Calculated properties

formula  symmetry  system  theory  remark  result  expt.
Ge4TeSe3  No. 160  fluorine-on-selenium substitution, optimal growth conditions for forming the defect  r2SCAN+rVV10 with HSE06 band edges  further charges may be stable  formation energy with Fermi level at valence band top (charge -1) 2.54 eV  -
Ta2OsB2  No. 128  -  r²SCAN  -  shear modulus 181 GPa; Young's modulus 458 GPa; Poisson ratio 0.26; density 16.1 g/cm³; hydrostatic bulk modulus 322 GPa; universal anisotropy index 0.27  -
cation-ordered rock-salt lithium orthoniobate  -  interstitial oxygen, optimal growth conditions for forming the defect  r2SCAN with HSE06 band edges  -  formation energy with Fermi level at valence band top (charge +2) 0.45 eV; formation energy with Fermi level at valence band top (charge +1) 1.30 eV; formation energy with Fermi level at valence band top (charge 0) 2.53 eV; formation energy with Fermi level at valence band top (charge -2) 9.56 eV  -
CuAuZnAl  No. 216  -  r²SCAN  -  states at the Fermi level per eV per atom of its element (Cu 3d) 0.049; states at the Fermi level per eV per atom of its element (Au 5d) 0.046; states at the Fermi level per eV per atom of its element (Zn 3d) 0.006; states at the Fermi level per eV per atom of its element (Al 3p) 0.27  -
Zr4FePt  No. 97  -  r²SCAN  -  colour CIELAB (L*) 81; colour CIELAB (a*) 1; colour CIELAB (b*) 5; colour CIELAB (C*) 5  -
YNiGe3  No. 65  -  r²SCAN  -  calculated band gap 0.0 eV  band gap 0 eV (a metal, no gap)
Ru5Al4Si  P4/mmm  -  r²SCAN  -  electrons per atom (filled shells, Ru 4d) 7.6; band centre from the Fermi level (filled shells, Ru 4d) -2.30 eV; electrons per atom (filled shells, Al 3p) 2.0; band centre from the Fermi level (filled shells, Al 3p) -3.79 eV; electrons per atom (filled shells, Si 3p) 2.5; band centre from the Fermi level (filled shells, Si 3p) -4.68 eV  -
Ta4Mo  No. 2  -  AM05  -  volume 17 Å³/atom  -
RbCu2VS4  Ama2  on the r2SCAN structure  PBEsol-1/2  -  calculated least direct gap 1.68 eV  band gap 1.45 eV (optical measurement)
KMgInBr6  No. 163  -  r2SCAN+rVV10  -  energy above hull 15 meV/atom; cohesive energy 3.04 eV/atom; density 3.77 g/cm³  -
SrCu(HF2)F4  No. 2  -  r²SCAN  -  formation energy -2.5 eV/atom  -
monoclinic Ba2BiSbO6  -  -  rVV10  -  volume 16 Å³/atom  volume 15.54 Å³/atom (diffraction)
BeCd2Hg2Te5  No. 1  -  GGA-PBEsol  -  volume 31 Å³/atom  -
Sr2CaAsN  No. 74  -  r2SCAN+rVV10  -  density 4.16 g/cm³  -
CrPt8Ga2  No. 12  -  r²SCAN  -  quadrupole coupling size (Ga) 22.8 MHz; highest NQR line (Ga) 11.8 MHz  -
FeCo4Ga  No. 156  -  r²SCAN  -  density 8.73 g/cm³; energy above competing phases 33 meV/atom; cohesive energy 4.54 eV/atom; states at Fermi level 0.69 per eV per atom  -
wurtzite zinc oxide  No. 186  manganese interstitial  DD-RSH-CAM  -  zero phonon line (electron capture at charge +3) 3.19 eV; relaxation energy (electron capture at charge +3) 1.73 eV; mean phonon energy (electron capture at charge +3) 62 meV; lower bound on the Huang Rhys factor (electron capture at charge +3) 27.7; classical barrier to nonradiative capture (electron capture at charge +3) 0.31 eV; emission peak if radiative (electron capture at charge +3) 1.46 eV  -
HgS (mercury sulfide)  No. 15  -  r²SCAN  -  formation energy -0.2 eV/atom  HgS (α (cinnabar), P3121): formation enthalpy -58.2 kJ/mol (298 K)
Ti4CuGa5  No. 83  -  r²SCAN  -  formation energy -0.5 eV/atom  -
Hf5Ge4  No. 62  -  r²SCAN  -  formation energy -0.8 eV/atom  -
Bi2IrTe5  No. 166  -  r2SCAN+rVV10  -  volume 31 Å³/atom  -
BiCoSe  P213  Br on Se's site, in the growth that favours it most  r2SCAN with HSE06 band edges  -  formation energy with Fermi level at valence band top (charge +1) 0.64 eV; formation energy with Fermi level at valence band top (charge 0) 1.43 eV  -
SrPd2In  No. 194  -  r²SCAN  -  formation energy -0.7 eV/atom  -
cubic double perovskite strontium zinc tungstate  -  -  r²SCAN  -  bulk over shear modulus 2.09; longitudinal sound speed 6.04 km/s; transverse sound speed 3.27 km/s; mean sound speed 3.64 km/s; Debye temperature 467 K; minimum lattice thermal conductivity 1.3 W/(m K)  -